DFT results

LaAg$_{6}$F$_{12}$ (#148) / DFT-r2SCAN / Curie temperature T$_{C}$: 38 K / mean-field ordering temperature: 199 K / Curie–Weiss temperature: 199 K / spin-wave bandwidth: 413 meV
TiCo6P4 (P-6m2) / DFT-r2SCAN / Curie temperature T$_{C}$: 197 K / mean-field ordering temperature: 292 K / Curie–Weiss temperature: 292 K / spin-wave bandwidth: 356 meV
CoOs(NH3)6(SCN)6 (P-1) / r2SCAN+rVV10 / Curie temperature T$_{C}$: 0.87 K / mean-field ordering temperature: 1.3 K / Curie–Weiss temperature: 1.3 K / spin-wave bandwidth: 1.3 meV / spin wave stiffness D: 6.2 meV Å² / A$_{exch}$: 0.00 pJ/m
Sc$_{2}$Co$_{2}$Ge (#71) / DFT-r2SCAN / Curie temperature T$_{C}$: 404 K / mean-field ordering temperature: 771 K / Curie–Weiss temperature: 771 K
double perovskite LiBa$_{2}$OsO$_{6}$ / DFT-r2SCAN / Curie temperature T$_{C}$: 112 K / mean-field ordering temperature: 197 K / Curie–Weiss temperature: 197 K / spin-wave bandwidth: 177 meV [expt.: Curie-Weiss temperature -55.7 K (from the high-temperature magnetic susceptibility, on a polycrystal)]
Sc$_{12}$Co$_{6}$Ru (#204) / DFT-r2SCAN / Curie temperature T$_{C}$: 264 K / mean-field ordering temperature: 373 K / Curie–Weiss temperature: 373 K
V$_{4}$AuGeN$_{2}$ (#187) / DFT-r2SCAN / Curie temperature T$_{C}$: 360 K / mean-field ordering temperature: 540 K / Curie–Weiss temperature: -736 K / spin-wave bandwidth: 427 meV
Ni$_{3}$Se$_{4}$O$_{10}$Cl$_{2}$ (#12) / r2SCAN+U / Curie temperature T$_{C}$: 10 K / mean-field ordering temperature: 17 K / Curie–Weiss temperature: -1.9 K / spin-wave bandwidth: 7.9 meV / spin wave stiffness D: 29 meV Å² / A$_{exch}$: 0.08 pJ/m